Q: What does MACE-MPA-0 (machine-learned potential) give for a LaIrO₄(001) slab in P2₁/c (11.1 Å film)?
A: The surface energy γ is 0.93 J m⁻².

Task: estimate the r2SCAN shifted to the HSE06 gap result for BaCa₂PtO₅ in Immm.
Answer: calculated optical absorption onset relative to Eg 1.28 eV, direct optical absorption onset E_onset at 10 μm⁻¹ 3.71 eV, α_direct at λ = 589 nm 0.00 per μm and maximum theoretical PV efficiency for a 0.5-micrometer-thick absorber (direct absorption only) 5.0 %

Q: What does r²SCAN give for BaUON₂ in P4/mmm?
A: The energy separation between the two highest valence bands is 1.37 eV.

Task: estimate the r2SCAN+rVV10 shifted to the HSE06 gap result for C₈H₁₂N₂O₃ in P2₁.
Answer: n(589 nm) at 31° from the a axis 1.57, refractive index at 589 nm for light polarized along b 1.66 and n (λ = 589 nm, E at 14° to c) 1.72

Q: What does r²SCAN give for InNbO₃ in R3̄?
A: The K0 is 29 GPa.

Task: estimate the r²SCAN result for InSe in I4/mmm.
Answer: formation energy per atom -0.61 eV per atom
Experiment gives InSe (phase not stated) a formation enthalpy of -118 kJ/mol, or -0.6115 eV/atom (powder, 298.15 K, uncertainty 13 kJ/mol, auxiliary data not documented, oxygen combustion calorimetry).

Q: What does r²SCAN give for Sc₃Au₂Rh in P4/mmm?
A: The average volume per atom is 18.4 Å3/atom.

Task: estimate the r²SCAN result for LiPdPb in P6₃/mmc.
Answer: Pd 4d contribution to N(EF) in states per eV per Pd atom 0.22, Pb 6s contribution to N(EF) in states per eV per Pb atom 0.077 and Pb 6p contribution to N(EF) in states per eV per Pb atom 0.55

Q: What does r2SCAN+rVV10 give for Fm-3m GeTe(111) on F-43m InP(111)B, fit 3?
A: The ideal work of separation is 0.914 J m⁻², the shortest interatomic distance across the interface is 2.38 Å and the interface dipole (ID) is -0.0703 eV.

Task: estimate the r²SCAN result for Ba₂Pd₃AgGe₄ in P4̄m2 (remark: metallic, and in good metals electrons carry most of the heat).
Answer: B/G 2.68, longitudinal wave velocity 3.91 km/s, transverse elastic wave velocity vt 1.95 km/s, average sound speed v_avg 2.19 km/s, characteristic Debye temperature Θ 235 K and minimum lattice thermal conductivity 0.56 W/mK

Q: What does r²SCAN give for KLuBeF₆ in P2₁/m?
A: The r2SCAN-calculated gap in the absence of spin-orbit effects is 7.84 eV.

Task: estimate the r2SCAN+U+rVV10 result for CoSn₂F₆·6H₂O in P1̄.
Answer: principal component of the electric field gradient at the cobalt site 10.3 ×10²¹ V/m², EFG asymmetry parameter η at the Co site 0.48, unsigned quadrupole coupling constant (QCC) of Co 105 MHz, highest Co NQR frequency 21.9 MHz, principal component of the electric field gradient at the tin site -26.2 ×10²¹ V/m² and EFG asymmetry parameter η at the Sn site 0.11

Q: What does SevenNet-0 (machine-learned potential) give for MgHfNi₂ in Fm3̄m?
A: The average volume per atom is 14.9 Å3/atom.

Task: estimate the r²SCAN result for AgCrO3F in C2/m.
Answer: hole Fröhlich coupling constant 5.08, hole-polaron binding energy Eb 127 meV and average LO phonon energy 22 meV

Q: What does GGA-PBEsol give for ZnSn₂Se₃ in I4/mmm?
A: The second-order elastic constant C33 is 109.1 GPa, the second-order elastic constant C44 is 2.86 GPa and the Poisson's ratio (Voigt–Reuss–Hill average) is 0.357.

Q: What does r2SCAN+U give for K₄MnO₄ in P1̄?
A: The surface oxygen vacancy formation energy is 3.32 eV.

Task: estimate the r²SCAN result for ZrCu₂Al₂ in P4/nmm.
Answer: Drude plasma frequency 4.77 eV, Fermi-surface rms average of vF 5.51 ×10⁵ m/s, figure of merit ρ0λ 12.8 ×10⁻¹⁶ Ω m², minimum plasma energy ħω_p 4.32 eV, maximum Drude plasma frequency 4.98 eV and ρ0λ along the best axis 12.3 ×10⁻¹⁶ Ω m²

Task: estimate the PBEsol+D3 result for TeO₂ in Pmc2₁.
Answer: calculated minimum direct band gap 2.825 eV
Experiment gives TeO2 (alpha-TeO2 (paratellurite), P41212) a smallest direct gap of 3.79 eV (powder, diffuse reflectance spectroscopy).

Q: What does r2SCAN+rVV10 give for PtGeO₄ in C2/m (remark: without LO-TO splitting)?
A: The top zone-centre optical mode is 635 1/cm.

Task: estimate the r2SCAN+U result for Sr₃Fe₂WO₉ in C2/m.
Answer: total magnetic moment per atom 0.00 Bohr magnetons per atom

Q: What does r²SCAN give for the (001) surface of CsNaCdS2 in I-4m2 (remark: may be polar)?
A: The surface energy γ is 0.84 J m⁻².

Q: What does r2SCAN+rVV10 give for K₄HgBi₂ in R3̄m?
A: The K 3p electron count per atom (filled states) is 6.0, the K 3p-band center vs. VBM (occupied states) is -14.74 eV, the Hg 5d electron count per atom (filled states) is 9.9, the Hg 5d-band center vs. VBM (occupied states) is -7.06 eV, the Bi 6s electron count per atom (filled states) is 1.8 and the Bi 6s-band center vs. VBM (occupied states) is -9.82 eV.

Q: What does r²SCAN give for Y₂NiRu₃ in R3̄m?
A: The Ru–Ru nearest-neighbor distance is 2.61 Å, the first-neighbor distance r(Ni–Ru) is 2.64 Å and the first-neighbor distance r(Y–Ru) is 3.06 Å.

Task: estimate the mBEEF result for a neutral Ni-site vacancy (next to 7 Si and 1 V) in V₂CoNi₂Si₄ in P3m1 (36-atom cell, from the pure elements) (remark: doubtful: it includes the strain energy of another functional's geometry).
Answer: formation energy 2.89 eV

Q: What does r²SCAN give for MgRhAsO₆ in P3̄1c?
A: The E above hull is 101 meV per atom, the cohesive energy (E_coh) is 4.48 eV per atom and the density is 5.29 g cm⁻³.

Q: What does r2SCAN with HSE06 band edges give for Li replacing Cd in CdZn₃O₄ in Pmn2₁ (remark: further charges may be stable)?
A: The unpaired-electron count n_unp at a net charge of 0 is 1 and the unpaired-electron count n_unp at a net charge of -1 is 0.00.

Q: What does r2SCAN+rVV10 with HSE06 band edges give for N replacing O in BaSn₂O₂(OH)₂ in P2₁/m (site 2e at 0.79 0.25 0.71, in equilibrium with the phases into which the crystal would decompose) (remark: further charges may be stable)?
A: The defect formation enthalpy with the Fermi energy at midgap is 1.44 eV.

Q: What does r2SCAN+U+rVV10 give for Zn₂MnCl₆ in C2/c?
A: The E above hull is 19 meV per atom and the density is 3.19 g cm⁻³.

Task: estimate the optPBE-vdW result for CoFeBi₂O₈ in Cmmm.
Answer: DOS within ~0.4 eV of EF 0.403 states/eV per atom and spin polarisation of the electronic states near the Fermi level -45.07 %

Task: estimate the r²SCAN result for La₂YIr₉ in R3̄m.
Answer: La 5d contribution to N(EF) in states per eV per La atom 0.27, La 4f contribution to N(EF) in states per eV per La atom 0.054, Y 4d contribution to N(EF) in states per eV per Y atom 0.37 and Ir 5d contribution to N(EF) in states per eV per Ir atom 0.86

Q: What does r2SCAN+rVV10 give for amorphous Si₅₀Te₃₀As₂₀ (remark: a learned potential made the glass; this method failed its lab check; its conductivities tend to be low)?
A: The AF thermal conductivity at 300 K is 0.169 W/mK and the thermal diffusivity at 300 K is 0.129 mm²/s.

Task: estimate the r2SCAN+U result for Ba₂CoB₆O₁₂ in R3̄.
Answer: Ba c-axis RMS displacement at 298 K 0.101 Å, root mean square atomic displacement (Ba, ⊥ c, 298 K) 0.087 Å, Co c-axis RMS displacement at 298 K 0.093 Å, root mean square atomic displacement (Co, ⊥ c, 298 K) 0.079 Å, B c-axis RMS displacement at 298 K 0.107 Å and root mean square atomic displacement (B, ⊥ c, 298 K) 0.079 Å